the learned potential PET-OMATPES, at its own relaxed structure and not DFT's gives FeAl [P-3m1] a volume V after geometry optimisation with a machine-learned force field of 12.58 Å3/atom, an E_f (MLIP energies, MLIP-relaxed geometries) of -0.204 eV/atom and a ML-potential decomposition energy (negative if stable, all structures relaxed with the same potential) of 43 meV atom⁻¹. In the lab, FeAl (Pm-3m) shows a volume of 12.32 Å³/atom (diffraction). In the lab, FeAl (B2, Pm-3m) shows a formation enthalpy of -50 kJ/mol.

the learned potential PET-MAD, at its own relaxed structure and not DFT's predicts that Sr2NbN3 [Pnma] has a volume V after geometry optimisation with a machine-learned force field of 17.11 Å3/atom, an E_f (MLIP energies, MLIP-relaxed geometries) of -1.221 eV/atom and a ML-potential decomposition energy (negative if stable, all structures relaxed with the same potential) of 75 meV atom⁻¹.